DFT results

ordered In0.75Ga0.25P0.5As0.5 [Cm] was studied in DFT-PBEsol, where its mean atomic volume equals 25 Å³/atom.

SnCdS2 [C2] was studied in optB88-vdW, where its mean atomic volume equals 26 Å³/atom.

Within DFT-r2SCAN, ordered Cs0.5Rb0.5PS3 [Pmmn] is found to have a mean atomic volume of 30 Å³/atom.

uvarovite garnet Ca3Cr2O12Si3 was studied in r²SCAN+U, at 300 K with vibrations, where its mean atomic volume equals 11 Å³/atom. In experiments on it, the volume is 10.79 Å³/atom (diffraction).